Simulation summary

When tetragonal HgAg2SiS4 (I-42m) is calculated with HSE06 with spin–orbit coupling, the undoped conductivity σ along lattice vector a divided by scattering time τ at 900 K is 0.00071 ×10¹⁸ per Ω m s and the undoped electrical conductivity over relaxation time along the c axis at 900 K is 0.00038 ×10¹⁸ per Ω m s.
When U2PN2 (P-3m1) is calculated with r²SCAN, the Fermi-level DOS including spin-orbit effects is 0.57 per eV per atom.
We ran r2SCAN+U on Mg2TaMoO6 (P21/m) and found that its density of states effective mass for electrons is 1.4 m_0, its effective density of states in the conduction band at 300 K is 4.1e+19 cm^-3, its energy separation to the next conduction band of the same spin is 0.18 eV, its mh* is 4.8 m_0, its hole density-of-states effective mass is 8.4 m_0 and its VB effective density of states at 300 K is 6.1e+20 cm^-3.
We ran r2SCAN with HSE06 band edges on CoAl on AlSb(001) (remark: this method failed a lab check: a barrier's change between two contacts on one III–V crystal; this method failed a lab check: a barrier's change between two nitrides or other such compounds on Si or Ge) and found that its Schottky barrier to the conduction band is 0.989 eV and its Schottky barrier to the valence band is 0.582 eV.
We ran r2SCAN+rVV10 with HSE06 band edges on a Sb-site vacancy in cubic Ga4SbAs3 (P-43m) (in the growth that favours it most) (remark: further charges may be stable) and found that its defect formation energy at the valence band maximum (q = -3) is 5.37 eV.
When amorphous Zn71In29 oxide is calculated with r2SCAN+rVV10 (remark: a learned potential made the glass), the Cahill-Watson-Pohl minimum thermal conductivity at T = 300 K is 0.93 W/(m K), the high-temperature limit of the Cahill-Pohl minimum thermal conductivity is 1.0 W/(m K), the vL is 5.04 km s⁻¹ and the transverse sound velocity is 2.49 km s⁻¹.
We ran r²SCAN on orthorhombic SnCo2Ti2 (Cmmm) and found that its largest sphere-integrated spin magnetic moment is 0.91 Bohr magnetons.
When rhombohedral CuBa2O2Cl (R-3m) is calculated with r²SCAN, the V/N is 25 Å3/atom. Measurements on CuBa2O2Cl (R-3m) find a volume of 24.99 Å³/atom (diffraction).
When rhombohedral RhSrBa3O6 (R-3c) (at 600 K) is calculated with r²SCAN, the cubic anharmonicity of the forces at classical thermal amplitudes as a percentage of the harmonic term is 22, the four-phonon share of heat-carrying phonon scattering in per cent is 6 and the wave-like tunneling share of κL in percent is 21.
When Si0.77Mg0.23O1.04N0.49 glass is calculated with r2SCAN+rVV10 (remark: a learned potential made the glass), the mean Born effective charge (BEC) on magnesium atoms is 2.08 e, the mean Born effective charge (BEC) on nitrogen atoms is -2.13 e, the mean Born effective charge (BEC) on oxygen atoms is -1.79 e and the mean Born effective charge (BEC) on silicon atoms is 3.15 e.
When SnSbSe2Br (P21/m) is calculated with r2SCAN+rVV10, the Sn-site Vzz is -9.28 ×10²¹ V/m², the asymmetry parameter of the electric field gradient at Sn is 0.25, the Sb-site Vzz is -22.5 ×10²¹ V/m², the asymmetry parameter of the electric field gradient at Sb is 0.08, the magnitude of the Sb quadrupole coupling constant is 296 MHz and the highest zero-field quadrupole resonance frequency of the Sb nuclei is 88.7 MHz.
When rhombohedral Ga2Zn15Mg2 (R-3m) is calculated with r²SCAN, the spectral width of the indefinite-permittivity range is 0.00 eV and the mean imaginary dielectric constant ε₂ due to interband transitions at wavelengths of 800 to 2500 nm is 92.
When RbCaMnBr5 (C2/c) is calculated with r2SCAN+U+rVV10, the E_f is -1.8 eV per atom.
We ran r²SCAN on trigonal NiKIO6 (P312) (at 600 K) and found that its cubic anharmonicity of the forces at classical thermal amplitudes as a percentage of the harmonic term is 19, its four-phonon share of heat-carrying phonon scattering in per cent is 17 and its wave-like tunneling share of κL in percent is 5.
When keatite SiO2(101) (SiO termination above O) is calculated with r²SCAN, the surface formation energy is 1.9 J m-2. Experiment gives SiO2 (phase not stated) a mean surface energy of 0.307 J/m² (silica).
We ran r²SCAN on Ba2Ga3Si (P-6m2) and found that its absorptive part of the interband relative permittivity at 3 eV is 10 and its absorptive part of the interband relative permittivity at 5 eV is 8.5.
When tetragonal U2BaO7 (I41/amd) is calculated with r²SCAN, the average Bader charge of Ba is 1.73 e, the average Bader charge of U is 2.97 e and the average Bader charge of O is -1.10 e.
When rhombohedral NbTa3Ca3N8 (R-3m) is calculated with r²SCAN, the ħω_p is 3.69 eV, the √⟨v_F²⟩ is 5.58 ×10⁵ m/s, the product of electrical resistivity ρ and carrier mean free path λ is 20.7 ×10⁻¹⁶ Ω m², the smallest intraband plasma frequency is 3.02 eV, the largest principal plasma frequency is 3.99 eV and the ρλ along the most favorable axis is 18.3 ×10⁻¹⁶ Ω m².
When Sr4SiAs4 (P-43n) is calculated with r2SCAN+rVV10, the E_hull is 0.0 meV/atom, the E_coh per atom is 4.00 eV per atom and the ρ is 4.39 g cm⁻³.
When trigonal GaTlSTe (P3m1) is calculated with DFT-LDA, the D(E) averaged from about 0.2 eV below to about 0.2 eV above EF is 0.114 states/eV per atom.
When tetragonal AlAu2Ti3 (P4/mmm) is calculated with r²SCAN, the Al-site Vzz is -2.39 ×10²¹ V/m², the asymmetry parameter of the electric field gradient at Al is 0.00, the magnitude of the Al quadrupole coupling constant is 8.47 MHz and the highest zero-field quadrupole resonance frequency of the Al nuclei is 2.54 MHz.
When Si0.5N0.39H0.11 glass (density 2.552 g/cm³) is calculated with r2SCAN+rVV10 (remark: a learned potential made the glass; this method failed its lab check; its conductivities tend to be low), the Allen-Feldman thermal conductivity at 100 K is 0.422 W/(m K), the Allen-Feldman thermal conductivity at 150 K is 0.630 W/(m K), the Allen-Feldman thermal conductivity at 200 K is 0.777 W/(m K), the Allen-Feldman thermal conductivity at 250 K is 0.880 W/(m K), the Allen-Feldman thermal conductivity at 400 K is 1.05 W/(m K) and the Allen-Feldman thermal conductivity at 500 K is 1.10 W/(m K).
When trigonal AcCdKCl6 (P-31c) is calculated with r2SCAN+rVV10, the calculated energy band gap is 5.0 eV.
We ran r²SCAN on orthorhombic BiMg5 (Pmmn) and found that its shear modulus of elasticity is 16.1 GPa, its E is 42.7 GPa, its Poisson ratio is 0.33, its ρ is 3.85 g cm⁻³, its K is 41.1 GPa and its A^U is 0.49.